Calculated properties

| compound | space group | system | theory | remark | result | measured |
|---|---|---|---|---|---|---|
| C17H16O4S | Cc | - | r2SCAN+rVV10 | - | energy above hull 206 meV/atom; cohesive energy 5.01 eV/atom; density 1.43 g/cm³ | - |
| B19 PdTi | Pmma | ε_biax = +2.4% in the (100) plane, all other strains zero | r²SCAN | - | lowest optical phonon at the zone centre (negative if imaginary) 71.60 cm⁻¹ | - |
| F2IMn | C2/m | - | r2SCAN+U+rVV10 | - | magnetic moment 1.25 μB per atom | - |
| BaGePtZn2 | I4mm | - | r²SCAN | - | volume 21.2 Å³ per atom | - |
| B3ClEu5O9 | C222_1 | - | r²SCAN | - | field gradient Vzz (Cl) -1.90 ×10²¹ V/m²; field gradient's asymmetry (Cl) 0.75; quadrupole coupling size (Cl) 3.76 MHz; highest NQR line (Cl) 2.05 MHz | - |
| C3HClS3 | P2_1/c | - | r2SCAN+rVV10 | - | volume 17.6 Å³ per atom | volume = 18.71 Å³/atom (295 K, diffraction) |
| langasite-type Ba3Ga2Ge4O14 | - | T = 600 K | r²SCAN | - | frequency below which heat is carried (50%) 50 cm-1; frequency below which heat is carried (90%) 137 cm-1 | - |
| ordered AlSb0.5As0.5 | I-42d | - | r2SCAN+rVV10 | - | electron density of states mass 0.80 m_e; effective density of conduction states at 300 K 1.8e+19 per cm³; distance to the next conduction band 0.00 eV; hole mass 0.49 m_e; hole density of states mass 0.87 m_e; effective density of valence states at 300 K 2e+19 per cm³ | - |
| K2O7Se2 | C2/c | conduction electrons | r2SCAN with spin–orbit coupling | - | Seebeck coefficient at 900 K (doping 1e+18 per cm³) -602 μV/K; Seebeck coefficient at 900 K (doping 1e+19 per cm³) -405 μV/K; Seebeck coefficient at 900 K (doping 1e+20 per cm³) -214 μV/K; Seebeck coefficient at 900 K (doping 1e+21 per cm³) -59 μV/K | - |
| Au2V3(110) surface | I4/mmm | 4.3 Å slab | HSE | - | calculated band gap 0.00 eV | - |
| amorphous La69Hf18Si13 oxide | - | - | r2SCAN+rVV10 | a learned potential made the glass | mean Born charge (Hf) 4.72 e; mean Born charge (La) 4.09 e; mean Born charge (O) -2.47 e; mean Born charge (Si) 3.15 e | - |
| CCo6Ti2 | Fm-3m | - | r2SCAN with spin–orbit coupling | - | orbital moments (spins along a, Ti) -0.006 μB; orbital moments (spins along a, Co) 0.012 μB | - |
| ZrH2Te | R3m | - | r2SCAN shifted to the HSE06 gap | - | refractive index at 589 nm (across c) 3.17; refractive index at 589 nm (along c) 4.04 | - |
| CsCuMgSe2 | Cmme | - | LDA | - | formation energy -0.94 eV per atom | - |
| CrPt3 | P6_3/mmc | - | GGA-PBEsol | - | elastic constant C13 178.7 GPa; elastic constant C33 414.9 GPa; elastic constant C44 81.75 GPa; largest spin moment on one atom 2.699 μB; Poisson's ratio (Hill average) 0.326; longitudinal speed of sound in a polycrystal 4.677 km/s | CrPt3 (Pm-3m): ordered moment = 2.88 μB (for Cr, polarized neutron diffraction) |
| Co3Fe | Pm-3m | - | r2SCAN with spin–orbit coupling | - | spin magnetisation 2.16 T | - |
| CCuNb2S2 | P3m1 | under biaxial strain of -1.5% in the (11-20) plane | r²SCAN | - | strain normal to the (11-20) plane 1.250 % | - |
| Al2Ge2O7 | C2/c | O vacancy, 4e Wyckoff site, (x, y, z) = (0, 0.67, 0.25) | r2SCAN with HSE06 band edges | - | unpaired electrons (charge +2) 0.00; unpaired electrons (charge 0) 0.00; unpaired electrons (charge -1) 1 | - |
| MoNbP3Ta | P3m1 | W atom occupying a Ta lattice site, 1-in-4 replacement | HSE | doubtful: it includes the strain energy of another functional's geometry | substitution energy 1.15 eV | - |
| Al (111) contact on MgMoN2 (10-14), lattice match 2 | - | - | r2SCAN+rVV10 with HSE06 band edges | this method failed a lab check: a barrier's change between two metals on one substrate | electron barrier 0.896 eV; hole barrier 0.383 eV | - |
| Ag3Cl8Np | R-3m | - | r2SCAN+rVV10 | - | states at Fermi level with spin-orbit coupling 0.67 per eV per atom | - |
| MgN2Ti2(001) surface | P4/nmm | - | r²SCAN | on (001), O next to Mg, H to Ti | energy of H2O's fragments side by side in r2SCAN -1.88 eV | - |
| AlNOZn | Pmc2_1 | Al vacancy | HSE | - | transition level above valence band (+3/+1) 1.05 eV; transition level below conduction band (+3/+1) 2.39 eV; transition level above valence band (+1/-1) 1.07 eV; transition level below conduction band (+1/-1) 2.37 eV; transition level above valence band (-1/-2) 1.86 eV; transition level below conduction band (-1/-2) 1.58 eV | - |
| C14H10CuO4 | P2_1/c | - | r2SCAN+rVV10 | - | formation energy -0.19 eV per atom | - |